DFT results

According to r²SCAN, K3NaPu2O6 (space group C2/c) has a net magnetic moment of 0.67 μB/atom.

According to r²SCAN+U, Hf3W6Si10O35 (space group C2) (remark: the magnetic order is undecided) has a net magnetic moment of 0.11 μB/atom.

At the r²SCAN level, EuRuIrGe2 (space group F222) shows a net magnetic moment of 1.37 μB/atom.

According to HSE06, Ca2GaTaO6 (space group P21/c) has a net magnetic moment of 0.00 μB/atom.

At the LDA level, trigonal Ni2Fe (space group P-3m1) shows a net magnetic moment of 1.22 μB/atom. Experiment gives Ni2Fe (alloy, Fm-3m) a saturation moment per atom of 1.444 μB (2 K, SQUID).

At the r²SCAN+U level, SrNiRuO6 (space group C2) shows a net magnetic moment of 0.22 μB/atom.

At the r²SCAN+D3(BJ) level, monoclinic C4H16Cl4FeN2 (space group P21/c) (pressurized to 1 GPa) shows a net magnetic moment of 0.15 μB/atom.

According to r²SCAN, tetragonal CoCrTa2 (space group I4/mmm) has a net magnetic moment of 0.28 μB/atom.